At the r2SCAN+U level, orthorhombic lanthanum orthoferrite (Imma, orthorhombic) shows an elastic shear modulus of 77.1 GPa, an elastic modulus of 202 GPa, a ν of 0.31, a theoretical density of 6.62 g/cc, a bulk modulus of 177 GPa and an A^U of 0.34. Measurements on LaFeO3 (Pnma) find a Young's modulus of 213 GPa (ceramic) and a bulk modulus of 175 GPa (powder, 110 K, high-pressure neutron diffraction to 6.4 GPa). Measurements on LaFeO3 (orthorhombic perovskite, Pbnm setting, Pnma) find a density of 6.656 g/cm³ (X-ray density).
According to r2SCAN+rVV10, Ca4S3 (R-3m) has an elastic shear modulus of 28.7 GPa, an elastic modulus of 71.7 GPa, a ν of 0.25, a theoretical density of 2.36 g/cc, a bulk modulus of 47.9 GPa and an A^U of 0.16.
According to r2SCAN, hexagonal GdCo3Ga2 (P6/mmm, hexagonal) has an elastic shear modulus of 49 GPa.
At the r2SCAN+U level, Mn3TeO8 (Cmc21) shows an elastic shear modulus of 65.1 GPa, an elastic modulus of 166 GPa, a ν of 0.27, a theoretical density of 5.05 g/cc, a bulk modulus of 121 GPa and an A^U of 0.05.
At the r2SCAN level, orthorhombic Y2NiZn3 (Pmm2, orthorhombic) shows an elastic shear modulus of 28.0 GPa, an elastic modulus of 75.0 GPa, a ν of 0.34, a theoretical density of 6.23 g/cc, a bulk modulus of 74.6 GPa and an A^U of 0.45.
At the r2SCAN level, tetragonal Sr2PdAu3Ga4 (P-4m2, tetragonal) shows an elastic shear modulus of 23.0 GPa, an elastic modulus of 62.8 GPa, a ν of 0.37, a theoretical density of 9.09 g/cc, a bulk modulus of 78.8 GPa and an A^U of 1.0.
At the r2SCAN level, hexagonal Ca3AgAl3Si2 (P-62m, hexagonal) shows an elastic shear modulus of 54.3 GPa, an elastic modulus of 128 GPa, a ν of 0.18, a theoretical density of 3.27 g/cc, a bulk modulus of 66.7 GPa and an A^U of 0.14.
According to r2SCAN, monoclinic Mn6N (C2/m, monoclinic) has an elastic shear modulus of 68.8 GPa, an elastic modulus of 163 GPa, a ν of 0.18, a theoretical density of 6.19 g/cc, a bulk modulus of 85.6 GPa and an A^U of 0.13.